Simulation summary

* trigonal CsSc(SeO$_4$)$_2$ in P-3, no. 147: r2SCAN+rVV10 shear modulus of elasticity 18 GPa, Young's modulus (Y) 43 GPa
* monoclinic Hf$_3$Rh$_2$Pd$_2$ in C2/m, no. 12: r²SCAN mean ε2 over 800–2500 nm (interband only, no Drude term) 34
* monoclinic CuInF$_6$ in C2/m, no. 12: r2SCAN+rVV10 3d orbital population per Cu atom (occupied states) 8.7, normalized first moment of the occupied Cu 3d projected density of states about the VBM -3.08 eV, 5s orbital population per In atom (occupied states) 0.4, normalized first moment of the occupied In 5s projected density of states about the VBM -4.47 eV, 5p orbital population per In atom (occupied states) 0.5, normalized first moment of the occupied In 5p projected density of states about the VBM -2.82 eV
* cubic Ba$_2$ZnMoO$_6$ in Fm-3m, no. 225, Ba vacancy defect, in the growth that favours it most: r2SCAN with HSE06 band edges (remark: further charges may be stable) formation energy ΔE$_f$ with the Fermi level at the center of the bandgap 2.93 eV
* tetragonal ordered Fe$_3$Ge$_{0.5}$Si$_{0.5}$ in P4/mmm, no. 123: r²SCAN volume dependence of the magnetic moment, ∂ln m/∂ln V 0.62, bulk modulus (K) 173 GPa
* Ag2SnCl6 in Pnnm: HSE06 volume 27.2 Å³ per atom
* monoclinic Ca$_6$Te$_5$Se in C2/m, no. 12, (131) surface, terminated by Ca$_6$Te$_5$Se over Ca$_6$Te$_5$Se, from the bulk band edges: HSE06 surface EA 2.59 eV
* La2MnScSe6 in P21/c: r2SCAN+rVV10 ⟨V$_{Bader}$⟩(La) 21.3 Å³, ⟨V$_{Bader}$⟩(Mn) 11.3 Å³, ⟨V$_{Bader}$⟩(Sc) 10.6 Å³, ⟨V$_{Bader}$⟩(Se) 30.4 Å³
* POF3 in P-3m1: HSE06 theoretical smallest direct gap 8.18 eV
* tetragonal LaLuCu$_2$O$_2$Te$_2$ in P4mm, no. 99: r²SCAN frequency of the lowest Γ-point optical mode (negative values denote imaginary frequencies) 36.15 1/cm
* monoclinic PbTiO$_3$ in P2$_1$/m, no. 11, +3% biaxial strain in the (100) plane, other dimensions held: PBEsol frequency of the lowest Γ-point optical mode (negative values denote imaginary frequencies) 36.29 1/cm, mean high-frequency relative permittivity 5.207, long-wavelength index of refraction (isotropic average) 2.282 [expt.: unstrained PbTiO3 (P4mm): electronic permittivity = 7 (300 K), refractive index = 2.668 (ceramic, at 633 nm, 300 K, ellipsometry)]
* orthorhombic CsGdCdSe$_3$ in Cmcm, no. 63, at 300 K: r2SCAN+rVV10 a-axis lattice thermal conductivity 2.0 W/m-K, lattice thermal conductivity along [010] 0.61 W/m-K, lattice thermal conductivity along the c axis 1.3 W/m-K
* Ni3InGe2 in P6/mmm: r²SCAN theoretical bandgap 0.00 eV
* Ta2WMo6 in C2/m: r²SCAN mean Bader charge on tantalum atoms 0.58 e, mean Bader charge on tungsten atoms -0.37 e, mean Bader charge on molybdenum atoms -0.13 e
* cubic Ti$_3$Ge in Pm-3n, no. 223: r²SCAN volume 16.0 Å³ per atom
* orthorhombic YPt$_2$Si in Pnma, no. 62, (010) surface, terminated by a half-occupied layer of Pt over Pt and, on the other side, terminated by a half-occupied layer of Pt over YSi: r²SCAN mean surface excess energy per unit area 1.87 J/m², mean tensile surface stress τ (in-plane average) -0.1 N/m
* NiAs-type RhTe(10-10)/cubic ScPdSb(110) stack: r2SCAN+rVV10 shortest distance across the interface 2.63 Å, interface dipole (ID) 0.68 eV
* cubic GeI$_2$Br$_2$ in F-43m, no. 216: r2SCAN+rVV10 shear modulus of elasticity 4 GPa, Young's modulus (Y) 9 GPa
* rhombohedral NaHf$_2$(AsO$_4$)$_3$ in R-3c, no. 167, O-site F, site 36f at 0.02 0.18 0.92: r2SCAN with HSE06 band edges (remark: further charges may be stable) transition level ε(+1/-1) measured from the VBM 3.06 eV, transition level ε(+1/-1) measured down from the CBM 3.14 eV
* orthorhombic Sr$_3$LaCu$_4$O$_8$ in Pmc2$_1$, no. 26: r²SCAN shortest Cu–O distance 1.78 Å, shortest La–O distance 2.52 Å, shortest Sr–O distance 2.57 Å
* monoclinic K$_2$Tl$_2$P$_2$S$_6$ in C2/m, no. 12: r2SCAN+rVV10 volume 27.1 Å³ per atom
* rhombohedral BiSb$_3$Te$_3$ in R3m, no. 160, temperature: 300: Boltzmann equation in r2SCAN+rVV10 (remark: without scattering by electrons; metallic, and in good metals electrons carry most of the heat; the lattice part leaves out scattering by electrons, so may be too high) κ$_l$,avg (300 K, phonon BTE, r2SCAN) 1.57 W/m-K, vdW-corrected r2SCAN phonon thermal conductivity κ$_{ph}$ in the direction of poorest heat conduction at 300 K 0.50 W/m-K, ratio of the largest to the smallest principal lattice thermal conductivity at 300 K in r2SCAN with van der Waals interactions 4.24
* trigonal Pt$_3$AuInBi$_2$Te in P3m1, no. 156: PBEsol crystal density 13.47 g/cc, energy above the lowest-energy combination of other phases 70 meV atom⁻¹, density of states at the Fermi level 0.48 per eV per atom
* rhombohedral K$_2$AuInI$_6$ in R3, no. 146: r2SCAN+rVV10 convex hull distance ΔE$_{hull}$ 72 meV atom⁻¹, E$_{coh}$ 2.58 eV atom⁻¹, crystal density 4.89 g/cc, formation energy per atom including spin-orbit coupling -0.863 eV atom⁻¹